DFT-PBEsol gives ordered AlP0.25Sb0.75 [#160] a density of 3.880 g/cm³, a mean distance to the nearest neighbour of 2.552 Å, a lattice constant a of 4.237 Å, a lattice constant c of 41.64 Å and a mean distance from the Sb site to its 4 nearest neighbours of 2.637 Å.
DFT-PBE predicts that Cl2Pt2Te [#72] has a calculated least direct gap of 0.85 eV.
DFT-PBE predicts that As2Ga2InSb [#119] has an energy of formation of -0.24 eV per atom.
DFT-r2SCAN predicts that CNTi2 [#123] has a shear modulus of 214 GPa and a Young's modulus of 513 GPa. In experiments on CNTi2 (alloy, Fm-3m), the Young's modulus is 430 GPa (sound velocity).
PET-MAD-S 1.6 (machine-learned potential) predicts that delta′-NbN [P63/mmc] (-2% biaxial strain in the (0001) plane) has a lowest optical phonon at the zone centre (negative if imaginary) of 191.7 cm⁻¹.
DFT-PBEsol gives CsK2Bi [Fm-3m] (on the lattice of CsK2Sb) a calculated smallest direct gap of 0.644 eV.
r²SCAN+rVV10 gives AcNaS2 [#166] a volume of 26.9 Å³ per atom.
PBE+SOC gives SrLi [Pm-3m] a density of states within about 0.2 eV of the Fermi level of 0.959 states/eV per atom and a mean Fermi velocity of 5.092 10⁵ m/s.
DFT-PBEsol predicts that Cs2GaH6Li [#164] has a mean electron mass of 0.40 electron masses.
r²SCAN, from the Fermi surface gives NaNbSe4Ta [#156] a mean plasma frequency of 2.32 eV.
rSCAN gives CdLa2Pd2 [#127] (remark: doubtful) a density of states within about 0.2 eV of the Fermi level of 0.666 states/eV per atom.
r²SCAN+rVV10 predicts that rock-salt NbC [Fm-3m] has an energy of formation of -0.67 eV per atom. In the lab, NbC (Fm-3m) shows a formation enthalpy of -138.1 kJ/mol (cubic, 298 K).
DFT-PBEsol predicts that hexagonal magnesium diboride ([0001] axis strained uniaxially by -1.6%) has a lattice constant a of 3.068 Å, a lattice constant c of 3.436 Å, a density of 2.722 g/cm³, a mean distance to the nearest neighbour of 2.004 Å, a shortest distance from Mg to its first shell of neighbours of 2.468 Å and a longest distance from Mg to its first shell of neighbours of 2.468 Å. Experiment gives unstrained MgB2 (AlB2 type, P6/mmm) a density of 2.633 g/cm³ (powder, calculated from lattice constants, X-ray). Experiment gives unstrained MgB2 (P6/mmm) a = 3.086, c = 3.524 Å (powder, 298 K, X-ray diffraction).
DFT-r2SCAN gives K4CuOF4 [P4/nmm] a density of 3.01 g/cm³ and a cohesive energy of 3.82 eV/atom.
DFT-HSE06 predicts that PaU2Se6 [P-62m] has an energy of formation of -1.69 eV per atom.
PET-MAD-S 1.6 (machine-learned potential) gives KLaTe2 [#166] a volume of 39.0 Å³ per atom. In experiments on it, the volume is 38.36 Å³/atom (diffraction).
DFT-PBEsol gives K3Mg4NaSb4 [#107] a transverse speed of sound in a polycrystal of 2.102 km/s and an elastic Debye temperature of 222.8 K.
DFT-PBE predicts that RhPS [P213] has an energy of formation of -0.74 eV per atom.
PBE+D3(BJ) gives a 2D slab of Se4SnZr [#10] (thickness of 2 layers) a cleavage energy of 0.41 J/m².
PBE+D3(BJ) predicts that a 2D slab of 1T-SSeSn (thickness of 3 layers) has a cleavage energy of 0.36 J/m².
vdW-DF-cx gives BaCl6Pb2 [#157] an energy of formation of -1.79 eV per atom.
r²SCAN+D4, averaged at 300 K gives H2ILi3O2 [#59] a mean hole mass of 0.83 mₑ.
DFT-PBEsol predicts that LuRbS2 [#166] (using the RbLaS2 cell parameters) has a calculated band gap of 2.52 eV. In the lab, LuRbS2 (R-3m) shows a band gap of 4.0 eV (doped, band edge in photoluminescence excitation).
DFT-r2SCAN gives thortveitite-type Cd2As2O7 [C2/m] a mean electron mass of 0.31 electron masses.
an independent-particle absorption spectrum (r²SCAN, shifted to G0W0's gap) predicts that KMoO6Ta [#35] (gap: G0W0, wavelength: 285, thickness: 500) has a calculated height of the onset of absorption above the band gap of 0.87 eV, a refractive index at 285 nm of 3.25 and a birefringence at 285 nm of 0.161.
DFT-PBEsol gives Sb2Sn [#164] a calculated band gap of 0.00 eV.
r²SCAN+rVV10 predicts that Hf2Te [#139] has a net moment of 0.00 μB per atom.
PET-OMat-S (machine-learned potential) gives CNNbTi [#156] a lowest optical phonon at the zone centre (negative if imaginary) of 137.6 cm⁻¹.
DFT-r2SCAN predicts that AuNaTe [#194] has an energy of formation of -0.61 eV per atom.
BLYP gives B2 cobalt aluminide [#221] (uniaxial [110] strain of +2.25%, laterally clamped) a density of states within about 0.2 eV of the Fermi level of 0.486 states/eV per atom, a Drude plasma energy (mean over directions) of 3.915 eV, a resistivity times mean free path, ρλ (mean over directions) of 17.15 10⁻¹⁶ Ω m², an energy relative to the unstrained cell of 5.393 meV/atom and a uniaxial stress, positive in tension of 6.277 GPa.
DFT-PBE predicts that Cu3KS2 [#164] has a density of 3.30 g/cm³, an energy above competing phases of -49 meV/atom and a cohesive energy of 3.45 eV/atom. Experiment gives Cu3KS2 (CsAg3S2 type, C2/m) a density of 4.46 g/cm³ (X-ray density, X-ray diffraction).
DFT-PBEsol gives half-Heusler CoSnTa a lowest optical phonon at the zone centre (negative if imaginary) of 185.0 cm⁻¹, a mean electronic relative permittivity of 21.22, a mean lattice thermal conductivity at 300 K of 21.34 W/(m K), a mean lattice thermal conductivity at 300 K with a single isotope of each element of 21.78 W/(m K), a long-wavelength refractive index (mean over directions) of 4.606 and a birefringence (extraordinary less ordinary index) of 0.000. Experimentally, CoSnTa (F-43m) has a thermal conductivity of 5.7 W/(m K) (300 K, less the electrons' part).